When melt-quenched amorphous Si0.59Y0.3Sr0.11O1.74 is calculated with r2SCAN+rVV10 (remark: a learned potential made the glass), the volumetric mass density is 3.524 g cm⁻³, the elastic modulus (E) is 79.706 GPa, the mean cation coordination number is 5.082, the average nearest-neighbor bond length is 2.043 Å and the ΔEf is -3.297 eV per atom.
When GaIr2Ti8 (space group C2/m) is calculated with DFT (r2SCAN), the E_form is -0.52 eV per atom.
We ran DFT (r2SCAN) on TbAsO4 (space group I41/amd) and found that its cell volume per atom is 13.2 Å³ per atom. Experiment gives TbAsO4 (I41/amd) a volume of 13.33 Å³/atom (diffraction).
When SrCoNiAs2 (space group I-4m2) is calculated with DFT (r2SCAN), the imaginary part of the interband dielectric function at 0.5 eV is 49, the imaginary part of the interband dielectric function at 0.75 eV is 28, the imaginary part of the interband dielectric function at 1 eV is 18, the imaginary part of the interband dielectric function at 1.25 eV is 14, the imaginary part of the interband dielectric function at 1.5 eV is 13 and the imaginary part of the interband dielectric function at 2 eV is 8.8.
We ran DFT (r2SCAN) on ZnPt2 (space group Pnma) and found that its hyperbolic bandwidth is 0.00 eV and its average interband ε₂ between 800 and 2500 nm is 58.
We ran DFT (r2SCAN) on Ca4NiGa3 (space group Pmm2) and found that its DOS at the Fermi level is 0.57 per eV per atom.
When ScAl3 (100) on top of Sb2S3 (100) is calculated with r2SCAN+rVV10 (remark: this method failed a lab check: work of separation), the work of separation is 1.53 J/m2.
We ran r2SCAN+rVV10 on YSe2S (space group Cmcm) and found that its imaginary part of the interband dielectric function at 0.5 eV is 20, its imaginary part of the interband dielectric function at 0.75 eV is 19, its imaginary part of the interband dielectric function at 1 eV is 6.4, its imaginary part of the interband dielectric function at 1.25 eV is 3.6, its imaginary part of the interband dielectric function at 1.5 eV is 2.4 and its imaginary part of the interband dielectric function at 2 eV is 1.2.
When Rb5KF7 (space group Cmcm) is calculated with DFT (r2SCAN), the Rb 4p electron count per atom (filled states) is 6.0, the Rb 4p-band center vs. VBM (occupied states) is -7.73 eV, the K 3p electron count per atom (filled states) is 6.0, the K 3p-band center vs. VBM (occupied states) is -10.07 eV, the F 2p electron count per atom (filled states) is 5.7 and the F 2p-band center vs. VBM (occupied states) is -0.92 eV.
When CsCu2I2Cl (space group P21/m) is calculated with r2SCAN+rVV10, the E above hull is 7 meV/atom, the energy of cohesion is 3.11 eV per atom, the ρ_calc is 4.99 g cm⁻³ and the formation enthalpy with spin-orbit coupling is -0.894 eV per atom.
We ran DFT (r2SCAN) on HgCuPd6RhRuSc10 (space group P4/nmm) (species: O2) and found that its energy released on O2 uptake is 12.44 eV per molecule and its first-step gravimetric O2 capacity is 1.0 %.
When Fe6GaAl5 (space group Cmmm) is calculated with DFT (r2SCAN), the avg. Bader charge (Fe) is -0.75 e, the avg. Bader charge (Ga) is -0.73 e and the avg. Bader charge (Al) is 1.05 e.
We ran DFT (r2SCAN) on NiCaSr3 (space group P2_1/m) and found that its shortest Ni–Ni distance is 2.27 Å, its minimum Sr–Ni interatomic distance is 2.89 Å and its minimum Sr–Ca interatomic distance is 3.86 Å.
We ran hybrid DFT (HSE06) on Cd2Zr5C3 (space group R-3m) and found that its cell volume per atom is 17.3 Å³ per atom.
We ran DD-RSH-CAM on Cr_Al in Al7BN8 (space group Cm) (crystallographic site 4b, atomic coordinates (0.34, 0.24, 0.17)) and found that its (+3/+2) triple donor level above the valence band is 0.04 eV, its (+3/+2) triple donor level below the conduction band is 5.92 eV, its (+2/+1) double donor level above the valence band is 0.98 eV, its (+2/+1) double donor level below the conduction band is 4.98 eV, its (+1/0) donor level above the valence band is 2.10 eV and its (+1/0) donor level below the conduction band is 3.86 eV.
When Ga4BAs5 (space group I-4m2) (uniaxially strained by -2% along [100]) is calculated with DFT (r2SCAN), the lowest ω_opt(Γ) (< 0 if imaginary) is 64.05 cm^-1.
When Li on Zn's site in Cd3ZnS4 (space group P-43m) is calculated with r2SCAN with HSE06 band edges, the zero-phonon line (ZPL) for electron capture at q = 0 is 2.09 eV, the relaxation energy for electron capture in charge state 0 is 0.71 eV, the mean phonon energy ħω for electron capture at q = 0 is 20 meV, the lower limit on the Huang–Rhys factor for electron capture by a center of charge 0 is 35.7, the classical barrier for nonradiative electron capture in the 0 charge state is 0.67 eV and the vertical emission energy for radiative electron capture by the 0 state is 1.38 eV.
When InScLa2O6 (space group P2_1/c) is calculated with DFT (r2SCAN), the frequency of the highest polar LO mode is 632 cm^-1.
We ran r2SCAN+rVV10 on a Sn3InTe4(210) slab (space group P4/mmm) and found that its surface energy σ is 0.38 J/m2.
We ran r2SCAN+U on WAgBa2O6 (space group I4/m) (remark: the magnetic order is undecided) and found that its magnetization M is 0.07 μ_B/atom.
When Vac_Se in AlMg2AgSe4 (space group I-42m) is calculated with r2SCAN+rVV10 with HSE06 band edges, the number of unpaired electrons (q = +2) is 0.00, the number of unpaired electrons (q = 0) is 0.00 and the number of unpaired electrons (q = -1) is 1.
When Vac_S^{0} in ScBiS3 (space group Pnma) is calculated with HSE06+D3, the net magnetic moment of the vacancy supercell relative to the pristine supercell is 0.00 Bohr magnetons.
We ran hybrid DFT (HSE06) on a CuRbO2(010) slab (space group Cmcm) (top layer Rb, then 2 O, from the bulk band edges) and found that its E_vac − E_VBM is 4.39 eV.
We ran DFT (r2SCAN) on AgY3SiS7 (space group P6_3) and found that its cell volume per atom is 20.6 Å³ per atom.